Computed values

GW (G0W0@r2SCAN) run on La3BO3N2 (Pnma) finished: calculated band gap = 2.38 eV
HSE06 with spin-orbit coupling run on CaPdBi2 (P4/nmm) finished: calculated band gap = 0.00 eV
GW (G0W0@r2SCAN) run on RbTl(SO4)2 (R32) finished: calculated band gap = 5.00 eV
DFT-LDA run on Hg5BeS3Se3 (P3m1) finished: calculated band gap = 0.00 eV
HSE run on Zr4PdPt3Ge4 (P-43m) finished: calculated band gap = 1.29 eV
optB86b-vdW run on Sn2Te2Se (R-3m), sheet, 2 layers finished: calculated band gap = 0.00 eV
r2SCAN0 run on Ba11Sr4AgO16 (I4/mmm) finished: calculated band gap = 2.04 eV
G0W0 with spin-orbit coupling run on C12TeF10 (P21) finished: calculated band gap = 5.38 eV
GGA-PBEsol run on Fe5Co2Ni (I4/mmm), +2% biaxial strain in the (001) plane finished: calculated band gap = 0.00 eV
DFT-LDA run on Tl6SeI4 (P4/mnc) finished: calculated band gap = 1.01 eV; vs lab value: band gap 1.86 eV (tetragonal, direct)
GW (G0W0@r2SCAN) run on ordered In0.75Ga0.25P (P-43m) finished: calculated band gap = 1.61 eV; vs lab value: In0.75Ga0.25P (P63mc): band gap 1.6 eV (nanostructure, 10 K, photoluminescence assigned to band-to-band emission)
r²SCAN run on ScPd3Ga3 (R-3) finished: calculated band gap = 0.00 eV
HSE run on K2CeSe3 (C2/m) finished: calculated band gap = 2.06 eV
HSE06+D3(BJ) run on WNb3SSe7 (P3m1) finished: calculated band gap = 0.00 eV
HSE run on MgPu2Br6 (C2/m) finished: calculated band gap = 1.22 eV
BEEF-vdW run on MgCuAgSiSe4 (I-4) finished: calculated band gap = 0.67 eV
HSE run on SmAuSn (P63mc) (remark: 4f levels left out) finished: calculated band gap = 0.00 eV
HSE run on AgMnH2Cl8 (C2/m) finished: calculated band gap = 1.60 eV
r2SCAN+rVV10 run on C5H5ClN2 (P21/c) finished: calculated band gap = 3.01 eV
HSEsol run on (010)-oriented Ag2Cu2TeO6 surface (C2/m), 8.8 Å film (remark: not the ground state) finished: calculated band gap = 2.05 eV
r²SCAN run on paraelastic NdP5O14 (remark: 4f levels left out) finished: calculated band gap = 6.30 eV
HSE run on BaCaP4O12 (P21/c) finished: calculated band gap = 7.57 eV
HSE run on ordered Tl2S0.5Se0.5 (C2/m), -2.4% biaxial strain in the (010) plane, other dimensions held finished: calculated band gap = 0.00 eV
HSEsol run on LiFeBr2I2 (C2), +1.5% biaxial strain in the (001) plane, other dimensions held finished: calculated band gap = 2.61 eV